Computed values

InAl5N4Sb2 in R3 / DFT (PBEsol) / ΔEf -0.48 eV atom⁻¹
orthorhombic ordered PbZr0.125Ti0.875O4 in Fmm2, orthorhombic / HSE06 hybrid DFT / ΔEf -1.92 eV atom⁻¹
rhombohedral InSc2S in R3m, rhombohedral / r2SCAN meta-GGA / ΔEf -1.28 eV atom⁻¹
hexagonal In3Y5La in P6_3/mcm, hexagonal / r2SCAN meta-GGA / ΔEf -0.49 eV atom⁻¹
Fr2RbNbTe4 in I-42m / r²SCAN+rVV10 / ΔEf -0.94 eV atom⁻¹
tetragonal ZnPt3Sr2Si4 in P-4m2, tetragonal / r2SCAN meta-GGA / ΔEf -0.84 eV atom⁻¹
cubic ordered Mg0.5Zn0.5Pt3 in Fm-3m, cubic / DFT-LDA / ΔEf -0.46 eV atom⁻¹
triclinic RuHg2RbBr8 in P-1, triclinic / r²SCAN+rVV10 / ΔEf -0.73 eV atom⁻¹
RuSe2 in Pa-3 / r²SCAN0 / ΔEf -0.76 eV atom⁻¹; vs measured: formation enthalpy -162.1 kJ/mol, or -0.5599 eV/atom (298.15 K, static decomposition pressures)
orthorhombic CoTaB2 in Pnma, orthorhombic / r2SCAN meta-GGA / ΔEf -0.61 eV atom⁻¹
monoclinic Co2Fe8Ge in C2/m, monoclinic / r2SCAN meta-GGA / ΔEf -0.10 eV atom⁻¹
AgBrF in C2/c / r2SCAN meta-GGA / ΔEf -0.81 eV atom⁻¹
LiNiMo2N4 in Pbcm / DFT (PBEsol) / ΔEf -0.54 eV atom⁻¹
triclinic ordered La2Sn0.5Si0.5 in P-1, triclinic / r2SCAN meta-GGA / ΔEf -0.64 eV atom⁻¹
Cr0.25Ta0.75B2 in P6/mmm, hexagonal, statistically disordered mixed crystal / r2SCAN meta-GGA / ΔEf -0.61 eV atom⁻¹
HfTiS6 in P-1 / r²SCAN+rVV10 / ΔEf -1.28 eV atom⁻¹
orthorhombic RuCo5Mo2 in Amm2, orthorhombic / DFT (PBEsol) / ΔEf -0.08 eV atom⁻¹
Zr2Ti3N6 in P-1 / r2SCAN meta-GGA / ΔEf -1.74 eV atom⁻¹
monoclinic Zr4CON2 in P2/m, monoclinic / r2SCAN meta-GGA / ΔEf -1.94 eV atom⁻¹
Sc4NiRh2 in R-3m / r2SCAN meta-GGA / ΔEf -0.73 eV atom⁻¹
orthorhombic Al5Cu3 in Cmm2, orthorhombic / HSE06 hybrid DFT (remark: doubtful: it includes the strain energy of another functional's geometry) / ΔEf -0.07 eV atom⁻¹
orthorhombic Cu4La3Ge4 in Immm, orthorhombic / r2SCAN meta-GGA / ΔEf -0.68 eV atom⁻¹
La5IrS4 in I4/m / r2SCAN meta-GGA / ΔEf -2.09 eV atom⁻¹
RhSb2 in Pnnm / r2SCAN meta-GGA / ΔEf -0.48 eV atom⁻¹